Calculated properties

AlNbTiC [P-3m1, trigonal]
functional: r²SCAN
modulus of rigidity: 124 GPa
Young's modulus: 297 GPa
Poisson coefficient: 0.20
ρ: 5.25 g cm⁻³
K: 165 GPa
universal anisotropy index (5G_V/GR + KV/KR − 6): 0.04
experimental value: AlNbTiC (alloy, P63/mmc): bulk modulus = 183 GPa (synchrotron XRD in diamond anvil cell)

MnAs2O4 [P4_2/mbc, tetragonal]
functional: r²SCAN
modulus of rigidity: 22 GPa
Young's modulus: 59 GPa

C6H20CuNiO16 [P-1]
functional: r²SCAN+U+rVV10
modulus of rigidity: 12.8 GPa
Young's modulus: 33.5 GPa
Poisson coefficient: 0.31
ρ: 2.18 g cm⁻³
K: 24.7 GPa
universal anisotropy index (5G_V/GR + KV/KR − 6): 2.5

WCo3 [Pm-3m]
functional: r²SCAN
modulus of rigidity: 160 GPa
Young's modulus: 407 GPa
Poisson coefficient: 0.27
ρ: 13.2 g cm⁻³
K: 294 GPa
universal anisotropy index (5G_V/GR + KV/KR − 6): 0.58